DFT results

Within LDA, the (110) face of orthorhombic RbPS3 [Immm, #71] (film 5.4 angstroms in thickness) is found to have a surface electron affinity (EA) of 3.31 eV.
Within r2SCAN+SOC, holes in ZnAu2O4 [I41/a] is found to have a maximum power factor divided by relaxation time at room temperature of 50 ×10¹⁰ W/(m K² s), a maximum power factor divided by relaxation time at 600 K of 71 ×10¹⁰ W/(m K² s) and a maximum power factor divided by relaxation time at 900 K of 77 ×10¹⁰ W/(m K² s).
monoclinic C3H11AlOSi [C2/c, #15] was studied in r2SCAN+rVV10, where its c-axis hole effective mass equals 2.0 mₑ and its b-axis hole effective mass equals 20 mₑ.
Within r2SCAN+rVV10 with HSE06 band edges, a Rb2SnCl6(110)/GaAs(110) junction is found to have a valence band offset ΔE_v (positive if lower in the substrate) of -3.10 eV and a conduction band offset ΔE_c (positive if lower in the substrate) of -0.629 eV.
Within r2SCAN, hexagonal Zr2PbN [P6_3/mmc, #194] is found to have a formation energy from the elements of -1.11 eV per atom.
Within r2SCAN, orthorhombic TiTaCo [Fmmm, #69] is found to have a density of states at the Fermi level of 0.88 per eV per atom.
Within HSE06, Na3PaTi2Te6 [C2/m] is found to have a calculated lowest direct bandgap of 0.89 eV.
Within HSE06, a zinc-on-tin substitution next to a zinc-on-tin substitution in tetragonal rutile stannic oxide (remark: the host may rearrange around Zn_Sn–Zn_Sn(0)) is found to have a total magnetic moment in charge state 0 of 0 μB.
LaSc2Ga4 [Immm] was studied in r2SCAN, where its absorptive part ε_2 of the interband dielectric function averaged from 800 to 2500 nm equals 26.
FeAl6(001)/LiH(100) was studied in r2SCAN+rVV10, where its d_min (film–substrate) equals 1.74 Å and its interfacial dipole energy equals 1.66 eV.
Within r2SCAN, cubic BaSrZnWO6 [F-43m, #216] is found to have a B/G of 2.18, a v_l of 5.71 km s⁻¹, a transverse acoustic velocity of 3.04 km s⁻¹, a mean sound speed of 3.40 km s⁻¹, a Debye temperature of 431 K and a κ_min of 1.2 W m⁻¹ K⁻¹.
Within r2SCAN, hexagonal SrPtSn [P-62m, #189] is found to have a ħω_p of 3.75 eV, a r.m.s. Fermi speed of 5.78 ×10⁵ m/s, an electrical resistivity times electron MFP of 22.2 ×10⁻¹⁶ Ω m², a smallest principal plasma frequency of 3.12 eV, a maximum plasma energy ħω_p of 4.02 eV and a ρ_0λ along the best axis of 20.8 ×10⁻¹⁶ Ω m².
Within r2SCAN+rVV10, CrTi3Te8 [R-3m] is found to have an area-normalized exfoliation energy of 19.6 meV Å⁻², a layer exfoliation energy (ΔE_exf) of 80 meV/atom, an interlayer binding energy for an energetically more favourable stacking of 21.8 meV Å⁻², a density of states D(E_F) of the free-standing layer of 0.26 per eV per atom and a monolayer work function of 5.17 eV.
monoclinic Sc6GeTe5 [C2/m, #12] was studied in r2SCAN, where its CIELAB lightness equals 62, its redness (a*) equals -3, its b* value equals 0.00 and its CIELAB chroma C* equals 3.
Within r2SCAN+U, monoclinic CaYV2O6 [P2_1, #4] is found to have a C44 of 109 GPa, a C55 of 101 GPa, a C66 of 105 GPa, a C15 of 8.3 GPa, a C25 of -2.7 GPa and a C35 of 3.2 GPa.
A vacancy on the aluminum sublattice in rhombohedral aluminium fluoride was studied in HSE06 (remark: further charges may be stable), where its E(-/2-) - E_VBM equals 3.88 eV, its E_CBM - E(-/2-) equals 6.64 eV, its E(2-/3-) - E_VBM equals 4.72 eV and its E_CBM - E(2-/3-) equals 5.80 eV.
Within r2SCAN+rVV10, amorphous As29In17Se54 (remark: a learned potential made the glass) is found to have a high-frequency dielectric constant of 8.93 and a static dielectric constant of 16.1.
K2Cd(SeO4)2·2H2O [P-1] was studied in r2SCAN shifted to the HSE06 gap, where its direct absorption onset at α = 1 μm⁻¹ equals 6.10 eV, its calculated absorption onset relative to the band gap equals 0.88 eV, its direct absorption onset at α = 10 μm⁻¹ equals 6.57 eV, its α_direct at λ = 589 nm equals 0.00 per μm and its limiting efficiency of a 0.5-micrometre-thick solar cell based on the direct absorption spectrum equals 0.0 %.
Within r2SCAN+rVV10, C12H14Br2I4N2Pb [P21/c] is found to have a mean Bader charge on nitrogen atoms of -1.16 e, a mean Bader charge on hydrogen atoms of 0.25 e, a mean Bader charge on lead atoms of 1.01 e, a mean Bader charge on carbon atoms of 0.03 e, a mean Bader charge on iodine atoms of -0.61 e and a mean Bader charge on bromine atoms of -0.08 e.
A cadmium-on-indium substitution in trigonal Hf3Fe2In3 [P31m, #157] (substituted fraction x = 1/9) was studied in r2SCAN, where its energy of substitution equals 0.45 eV.
Within r2SCAN+U+rVV10, monoclinic K2NaCu2Cl6 [C2/m, #12] is found to have a 3d-projected local density of states at the Fermi level per eV per copper atom of 1.42 and a 3p-projected local density of states at the Fermi level per eV per chlorine atom of 0.33.
Within HSE06, scheelite-type calcium molybdate [I4_1/a, #88] is found to have a calculated lowest direct bandgap of 5.06 eV. When it is measured, the band gap is 3.87 eV (powder, optical band gap).
HfNiCuSi2 [I-4m2] was studied in PBEsol+SOC, where its resistivity ρ_a at room temperature equals 12 micro-ohm cm and its ρ (I ∥ c) at room temperature equals 12 micro-ohm cm.
Ra2Ag5AmS6 [C2/m] was studied in r2SCAN, where its ħω_p equals 0.44 eV, its r.m.s. Fermi speed equals 1.12 ×10⁵ m/s, its electrical resistivity times electron MFP equals 338 ×10⁻¹⁶ Ω m², its smallest principal plasma frequency equals 0.30 eV, its maximum plasma energy ħω_p equals 0.63 eV and its ρ_0λ along the best axis equals 191 ×10⁻¹⁶ Ω m².
tetragonal MoO2(101)/CrB(021) was studied in r2SCAN+rVV10, where its ideal work of separation equals 4.15 J/m2 and its d_min (film–substrate) equals 1.90 Å.
YIr2Si2 [I4/mmm] was studied in r2SCAN, where its ρ_calc equals 10.73 g/cc, its E_compound − E_competing phases equals -95 meV/atom, its cohesive energy (E_coh) equals 6.71 eV per atom and its electronic DOS g(E_F) equals 0.35 per eV per atom.
Interstitial fluorine next to a substitutional aluminum impurity in c-silicon was studied in r2SCAN, where its binding energy (Al_Si^{-} + F_i^{+} ⇌ (Al_Si-F_i)^{0}, > 0 is attractive) equals 1.29 eV.
The (10-10) face of NiAs-type scandium monotelluride (top layer Te, then 2 Sc) was studied in r2SCAN+rVV10, where its out-of-plane displacement of outer tellurium atoms (positive away from the slab centre) equals 0.08 Å.
monoclinic Ba2Gd3Bi3TeO13 [C2/m, #12] was studied in r2SCAN, where its atomic volume equals 22.4 A^3/atom.
Within PBEsol, Mg2TiHg [P4/mmm] is found to have a DOS near E_F (about ±0.2 eV) of 0.883 states/eV per atom, a Fermi velocity averaged over the Fermi surface of 3.251 10⁵ m/s, a VRH shear modulus G of 37.22 GPa, a Young's modulus (Voigt–Reuss–Hill average) of 95.72 GPa, a stiffness matrix element C11 of 100.1 GPa and a stiffness matrix element C12 of 76.62 GPa.
Within r2SCAN with HSE06 band edges, a barium-on-cesium substitution in triclinic Cs3LiTi7O16 [P1, #1] (1a (0.69, 0.32, 1.02)) (remark: further charges may be stable) is found to have a no-phonon line energy for hole trapping by the defect in charge state 0 of 3.85 eV, a relaxation energy for hole capture in charge state 0 of 0.94 eV, a mean phonon energy E_ph for capture of a hole by the 0 charge state of 75 meV, a lower-bound estimate of the Huang–Rhys parameter S for hole trapping in charge state 0 of 12.5, a classical activation energy for non-radiative capture of a hole by the defect with charge 0 of 2.25 eV and an emission maximum assuming radiative hole capture by a center of charge 0 of 2.91 eV.
Within r2SCAN+rVV10, orthorhombic Rb2CuMgCl5 [Cmc2_1, #36] is found to have an E_hull of 43 meV/atom, a cohesive energy (E_coh) of 3.47 eV per atom and a ρ_calc of 3.09 g/cc.